* Na2Mo4O13 (P-1): r2SCAN shifted to the HSE06 gap static refractive index n(0) 2.14, high-frequency dielectric constant 4.59, RI at 589 nm 2.23, zero-frequency electronic birefringence Δn(0) 0.083, double refraction for 589 nm light 0.092, constringence 18
* PbBiO2I (lead bismuth oxyiodide) (I4mm): r2SCAN shifted to the HSE06 gap + SOC static refractive index n(0) 2.59, high-frequency dielectric constant 6.68, RI at 589 nm 2.91, zero-frequency electronic birefringence Δn(0) 0.163, double refraction for 589 nm light 0.323, energy at which direct absorption first reaches 1 per micrometre 2.20 eV
* Cs2TaI2Br4 (I4/mmm): r2SCAN+rVV10 shifted to the HSE06 gap static refractive index n(0) 2.08, high-frequency dielectric constant 4.31, RI at 589 nm 1.96, zero-frequency electronic birefringence Δn(0) 0.111, double refraction for 589 nm light 0.018, energy at which direct absorption first reaches 1 per micrometre 1.42 eV
* Rb2KUS4 (P2/m): r2SCAN+rVV10 shifted to the HSE06 gap static refractive index n(0) 2.09, high-frequency dielectric constant 4.36, RI at 589 nm 2.21, zero-frequency electronic birefringence Δn(0) 0.224, double refraction for 589 nm light 0.289, energy at which direct absorption first reaches 1 per micrometre 2.74 eV
* Rb3ZnB5O10 (P21/c): r2SCAN shifted to the HSE06 gap static refractive index n(0) 1.54, high-frequency dielectric constant 2.38, RI at 589 nm 1.55, zero-frequency electronic birefringence Δn(0) 0.032, double refraction for 589 nm light 0.034, constringence 71
* Cs5PaS5 (C2): r2SCAN+rVV10 shifted to the HSE06 gap static refractive index n(0) 1.97, high-frequency dielectric constant 3.88, RI at 589 nm 2.06, zero-frequency electronic birefringence Δn(0) 0.069, double refraction for 589 nm light 0.084, constringence 13
* BaAl4O7 (Pnma): r2SCAN shifted to the HSE06 gap static refractive index n(0) 1.64, high-frequency dielectric constant 2.69, RI at 589 nm 1.66, zero-frequency electronic birefringence Δn(0) 0.002, double refraction for 589 nm light 0.002, constringence 59
* K4BaP2S8 (Ibam): r2SCAN+rVV10 shifted to the HSE06 gap static refractive index n(0) 2.01, high-frequency dielectric constant 4.04, RI at 589 nm 2.07, zero-frequency electronic birefringence Δn(0) 0.040, double refraction for 589 nm light 0.052, constringence 22
* Tl2ZrBr4Cl2 (C2/m): r2SCAN+rVV10 shifted to the HSE06 gap static refractive index n(0) 2.11, high-frequency dielectric constant 4.46, RI at 589 nm 2.20, zero-frequency electronic birefringence Δn(0) 0.048, double refraction for 589 nm light 0.061, constringence 17
* CaScPuO6 (P-31c): r2SCAN shifted to the HSE06 gap static refractive index n(0) 2.16, high-frequency dielectric constant 4.65, RI at 589 nm 2.26, zero-frequency electronic birefringence Δn(0) 0.206, double refraction for 589 nm light 0.238, constringence 13
* C10H12S4 (P-1): r2SCAN+rVV10 shifted to the HSE06 gap static refractive index n(0) 1.94, high-frequency dielectric constant 3.76, RI at 589 nm 2.03, zero-frequency electronic birefringence Δn(0) 0.449, double refraction for 589 nm light 0.560, energy at which direct absorption first reaches 1 per micrometre 2.61 eV
* SrCeSiO5 (C2/c): r2SCAN shifted to the HSE06 gap static refractive index n(0) 1.84, high-frequency dielectric constant 3.38, RI at 589 nm 1.88, zero-frequency electronic birefringence Δn(0) 0.112, double refraction for 589 nm light 0.122, constringence 29
* orthorhombic lanthanum tantalate: r2SCAN shifted to the HSE06 gap static refractive index n(0) 2.09, high-frequency dielectric constant 4.36, RI at 589 nm 2.13, zero-frequency electronic birefringence Δn(0) 0.021, double refraction for 589 nm light 0.024, constringence 34 [measured: LaTaO4 (monoclinic P21/c): electronic permittivity 4.63 (ceramic, 300 K, infrared reflectivity fit)]
* SrO (strontium oxide) (P63/mmc): r2SCAN shifted to the HSE06 gap static refractive index n(0) 1.84, high-frequency dielectric constant 3.38, RI at 589 nm 1.87, zero-frequency electronic birefringence Δn(0) 0.000, double refraction for 589 nm light 0.002, constringence 36 [measured: SrO (NaCl type, Fm-3m): electronic permittivity 3.31; SrO (rock-salt, Fm-3m): refractive index 1.87 (at 589 nm)]
* BaSm2Te4 (Pnma): r2SCAN+rVV10 shifted to the HSE06 gap static refractive index n(0) 2.78, high-frequency dielectric constant 7.73, RI at 589 nm 3.28, zero-frequency electronic birefringence Δn(0) 0.073, double refraction for 589 nm light 0.210, energy at which direct absorption first reaches 1 per micrometre 2.01 eV
* Rb2NbOF5 (I4mm): r2SCAN shifted to the HSE06 gap static refractive index n(0) 1.52, high-frequency dielectric constant 2.30, RI at 589 nm 1.53, zero-frequency electronic birefringence Δn(0) 0.099, double refraction for 589 nm light 0.107, constringence 59